First-principles data

KO4Cl (#121) | DFT (PBEsol) | average volume per atom: 17.0 Å³ per atom; vs experimental value: KO4Cl (Pnma): volume 14.80 Å³/atom (120 K, diffraction)
PbCuPr (#194), holes in the valence band | HSE06 hybrid DFT | Seebeck coefficient α for a doping density of 1e+18/cm³ at 900 K: -18 μV/K | Seebeck coefficient α for a doping density of 1e+19/cm³ at 900 K: -18 μV/K | Seebeck coefficient α for a doping density of 1e+20/cm³ at 900 K: -17 μV/K | Seebeck coefficient α for a doping density of 1e+21/cm³ at 900 K: -12 μV/K
TaNd3O7 (#20) | r2SCAN meta-GGA | one-dimensional rms displacement of Nd atoms at 298 K: 0.071 Å | one-dimensional rms displacement of Ta atoms at 298 K: 0.061 Å | one-dimensional rms displacement of O atoms at 298 K: 0.089 Å
Eu2VO7C (#2) | HSE06 hybrid DFT | theoretical E_g (direct): 0.13 eV
AlAgZr (#63) | r2SCAN meta-GGA | zirconium 4d density of states at the Fermi energy per eV per zirconium atom: 0.91 | silver 4d density of states at the Fermi energy per eV per silver atom: 0.046 | aluminum 3p density of states at the Fermi energy per eV per aluminum atom: 0.13
ScLi2K3F9 (#164) | r2SCAN meta-GGA | total magnetic moment per atom: 0.07 Bohr magnetons per atom
ZrP2S7 (#70), 300 K | r²SCAN+rVV10 | lattice thermal conductivity κ_L: 2.0 W/(m·K) | isotopically pure lattice thermal conductivity: 2.1 W/(m·K) | phonon thermal conductivity for a grain size of 100 nm: 1.3 W/(m·K) | phononic thermal diffusivity: 1.4 mm²/s | isochoric heat capacity Cv: 1.45 MJ/(m³ K) | C_v-weighted anharmonic phonon linewidth as % of frequency: 1.3
Os7Cr2C (#187) | r2SCAN meta-GGA | density ρ: 18.88 g/cm^3 | energy relative to competing phases: 50 meV/atom | cohesive energy E_c: 7.09 eV atom⁻¹ | N(E_F): 0.63 per eV per atom
Ca4GeN4 (#2) | r2SCAN meta-GGA | E_f: -0.98 eV atom⁻¹
Pd9Nb2Te (#123) | r2SCAN meta-GGA | reflectivity for light of wavelength 450 nm: 56 % | reflectivity for light of wavelength 550 nm: 61 % | reflectivity for light of wavelength 633 nm: 59 % | reflectivity for light of wavelength 650 nm: 59 %
ThAl4C4 (I4/m) | r2SCAN meta-GGA (remark: has imaginary modes; without LO-TO splitting) | top zone-centre optical mode: 811 cm^-1
russellite bismuth tungstate | DD-r²SCANH with spin-orbit coupling | theoretical band gap E_g: 3.73 eV